NbW$_3$Mo$_2$C$_3$ [P3m1] / PBEsol / lowest zone-centre optic mode frequency (negative when imaginary) 63.44 cm⁻¹ / phonon-limited in-plane resistivity ρ$_{ab}$ at 300 K 15.99 μΩ cm / c-axis electron-phonon resistivity at 300 K 12.21 μΩ cm / EPC constant λ 0.409 / mean free path of electrons at 300 K 7.262 nm
ZrMn$_6$Al$_6$ [Imm2] / r²SCAN / DOS at the Fermi level 0.38 per eV per atom
Tl$_6$UO$_{12}$ [R$\bar{3}$] / r²SCAN / incompressibility 133 GPa
Cd$_3$Se$_2$S [Cmc2$_1$], start: HSE06 / derived from G₀W₀@HSE06 / G0W0 correction to the HSE06 band gap 0.49 eV
BaPdCu$_2$ [R3m] / r²SCAN / imaginary part of the interband dielectric function at 0.5 eV 38 / imaginary part of the interband dielectric function at 0.75 eV 25 / imaginary part of the interband dielectric function at 1 eV 12 / imaginary part of the interband dielectric function at 1.25 eV 11 / imaginary part of the interband dielectric function at 1.5 eV 11 / imaginary part of the interband dielectric function at 2 eV 8.7
Rb$_3$MgH$_5$ [I4/mcm], free carriers (electrons) / r2SCAN with spin–orbit coupling / thermoelectric power at 600 K and a carrier density of 1e+18 cm⁻³ -669 μV/K / thermoelectric power at 600 K and a carrier density of 1e+19 cm⁻³ -471 μV/K / thermoelectric power at 600 K and a carrier density of 1e+20 cm⁻³ -276 μV/K / thermoelectric power at 600 K and a carrier density of 1e+21 cm⁻³ -105 μV/K
Ba2SiTe4 [P21/m] / r2SCAN+rVV10 / first-order pressure coefficient of the electronic gap -79.3 meV/GPa / computed bandgap volume deformation potential α$_V$ 2.05 eV / computed volume deformation potential of the minimum direct band gap 2.23 eV / bulk modulus of elasticity 25.9 GPa
Nb$_9$Cu [Cmmm] / PET-OMat-S (machine-learned potential) / ΔH$_f$ 0.02 eV per atom
P2$_1$/m HfS$_3$(001)/P4$_2$/mnm TiO$_2$(110) / r2SCAN+rVV10 / interfacial work of separation 0.26 J/m^2 / shortest interfacial contact distance 2.89 Å / dipole potential step across the interface 0.04 eV
YScHf$_2$N$_4$ [Imma] / r²SCAN / imaginary part of the interband dielectric function at 3 eV 0.88 / imaginary part of the interband dielectric function at 5 eV 4.3
YMoN3 [P21/m], (110) surface, 11.9 Å film / HSE06 / computed lowest direct bandgap 2.453 eV
PrLuSe$_3$ [Cmcm], geometry optimized at the r²SCAN+rVV10 level / DD-RSH-CAM (remark: 4f levels left out) / computed band gap 1.23 eV [experiment: optical gap 1.56 eV (at an unstated temperature, by diffuse reflectance)]
Mo$_2$Mn$_4$Al$_3$C$_3$ [C2/c] / r²SCAN / orbital-resolved DOS at E$_F$ for Mo 4d (eV⁻¹ per Mo atom) 1.02 / orbital-resolved DOS at E$_F$ for Mn 3d (eV⁻¹ per Mn atom) 0.76 / orbital-resolved DOS at E$_F$ for Al 3p (eV⁻¹ per Al atom) 0.15 / orbital-resolved DOS at E$_F$ for C 2p (eV⁻¹ per C atom) 0.11
Cd(C2H6OS)2(SCN)2 [P-1], holes / r2SCAN with spin–orbit coupling / thermoelectric power at 900 K and a carrier density of 1e+18 cm⁻³ 814 μV/K / thermoelectric power at 900 K and a carrier density of 1e+19 cm⁻³ 616 μV/K / thermoelectric power at 900 K and a carrier density of 1e+20 cm⁻³ 417 μV/K / thermoelectric power at 900 K and a carrier density of 1e+21 cm⁻³ 219 μV/K
mercury(II) telluride (HgTe) [F$\bar{4}$3m] / HSE06+D3 / computed band gap 0.00 eV [experiment: band gap 0.0 eV (300 K)]
CaScCuSe$_3$ [Cmcm], copper-site lead ($\mathrm{Pb_{Cu}}$), 1-in-6 replacement / HSE06 / computed largest gap near E$_F$ 1.428 eV / computed HOMO-LUMO energy gap ΔE$_{HL}$ 0.000 eV
Ca$_3$Rh$_2$Si$_4$ [C2/m] / r²SCAN / average atomic basin volume of calcium from Bader analysis 13.7 Å^3 / average atomic basin volume of rhodium from Bader analysis 23.4 Å^3 / average atomic basin volume of silicon from Bader analysis 22.1 Å^3
CuPO$_3$F·2H$_2$O [P2$_1$/c] / r2SCAN+rVV10 shifted to the HSE06 gap / optical absorption edge at 1 μm⁻¹ (direct transitions only) 4.40 eV / computed onset–gap separation (E$_{onset}$ − E$_{gap}$) 0.04 eV / optical absorption edge at 10 μm⁻¹ (direct transitions only) 4.46 eV / direct optical absorption coefficient α at λ = 589 nm 0.00 per μm / ideal solar conversion efficiency of a 0.5 micron thick PV cell without phonon-assisted absorption 0.0 %
titanium nickelide austenite / rVV10 / magnetic moment 0.00 μB/atom
CaMnAl11 [C2/m] / r²SCAN / Ca-site V$_{zz}$ -0.96 ×10²¹ V/m² / quadrupole asymmetry parameter for calcium 0.53 / magnitude of the Ca quadrupole coupling constant 0.952 MHz / position of the highest-frequency peak in the calcium NQR spectrum 0.198 MHz / Mn-site V$_{zz}$ 1.40 ×10²¹ V/m² / quadrupole asymmetry parameter for manganese 0.13
PtGeSe [Pca2$_1$], selenium-site fluorine ($\mathrm{F_{Se}}$) / HSE06 (remark: further charges may be stable) / charge-state transition level (0/+1) referenced to the VBM 0.85 eV / charge-state transition level (0/+1) under the CBM 0.00 eV
Pd6NiBi [P4/mmm], +2% uniaxial strain along [001], other dimensions held / PBEsol (remark: doubtful) / magnetocrystalline anisotropy energy E$_{MCA}$ (positive favors an easy axis) -0.056 meV atom⁻¹
Mn$_6$NiPt [P4/mmm] / r²SCAN / ρλ along the worst axis 17.9 ×10⁻¹⁶ Ω m² / charge-current spin polarization P$_j$ -1 %
NiFeTeO$_6$ [P4$_2$nm] / r2SCAN+U (remark: without LO-TO splitting) / top zone-centre optical mode 741 cm⁻¹